DFT results

## InKO$_{2}$ (10$\bar{1}$4) (No. 166)
r2SCAN results
surface formation energy: 0.59 J/m^2

## In$_{2}$NaK$_{3}$Br$_{6}$ (No. 12)
r2SCAN+rVV10 shifted to the HSE06 gap results
n (λ = 589 nm, E nearly ⊥ ab): 1.93
index of refraction along b at a wavelength of 589 nm: 1.94
index of refraction at 589 nm along a principal axis tilted 6° from a: 1.94

## SnLi$_{2}$TeO$_{6}$ (No. 34)
r2SCAN results
effective mass of electrons along the crystallographic c axis: 0.40 m0
electron mass parallel to the b-axis: 0.43 m0
m$_{e}$* along a: 0.59 m0

## CuAg$_{2}$TeS$_{4}$ (No. 82)
r2SCAN results
NN Cu–S separation: 2.27 Å
NN Te–S separation: 2.52 Å
NN Ag–S separation: 2.53 Å

## hcp Ca (P63/mmc)
r2SCAN results
calculated band gap: 0.00 eV
measured: Ca (Fm-3m): band gap 0 eV (a metal, no gap)

## Sc2InS4 (Fd-3m), (311) surface
r2SCAN results
surface formation energy: 0.47 J/m^2

## wurtzite BeTe (P63mc)
r2SCAN results
spontaneous polarization: 58.5 μC cm⁻²
upper-bound estimate of the polarization reversal barrier E$_{b}$: 225 meV atom⁻¹
upper limit on the depth of the polar energy well: 225 meV atom⁻¹
intrinsic coercive field E$_{c}$ (upper bound): 47.0 MV/cm
energy difference ΔE (non-polar reference minus polar structure): 225 meV atom⁻¹

## MoP$_{3}$O$_{9}$ (molybdenum(III) metaphosphate) (No. 9)
r2SCAN+U results
Curie–Weiss temperature: 0.81 K

## LaScO3 (R-3), on the lattice of LaYO3
PBEsol results
calculated direct gap E$_{g}$,dir: 3.944 eV
measured: unstrained LaScO3 (Pnma): band gap 6.0 eV (onset of optical conductivity)

## InP (indium phosphide) (No. 216), migration of the aluminum interstitial, zinc-blende, triply positive
HSE06 results
energy barrier for three-dimensional migration: 1.69 eV

## Rb2KIrF6 (No. 12)
r2SCAN results
calculated smallest direct band-gap energy E$_{g}$,dir: 3.13 eV
calculated E$_{gap}$ with SO coupling: 2.81 eV

## In$_{9}$Cu$_{2}$Y$_{3}$ (No. 71)
r2SCAN results
calculated band gap: 0.00 eV